The element sodium (Na) has an atomic electron affinity of 0.55 eV. The atomic electron affinity of magnesium (Mg) is not positive, as its atom forms no stable anion. In the gas phase, aluminum (Al) has an atomic electron affinity of 0.43 eV as a free atom. The atomic electron affinity of the silicon (Si) atom is 1.39 eV. The measured atomic electron affinity of phosphorus (P) is 0.75 eV. Sulfur (S)'s atomic electron affinity is 2.08 eV. Chlorine (Cl)'s atomic electron affinity is 3.61 eV. The atomic electron affinity of argon (Ar) is not positive, as its atom forms no stable anion. The atomic electron affinity of potassium (K) is 0.50 eV. For calcium (Ca), the atomic electron affinity is 0.025 eV.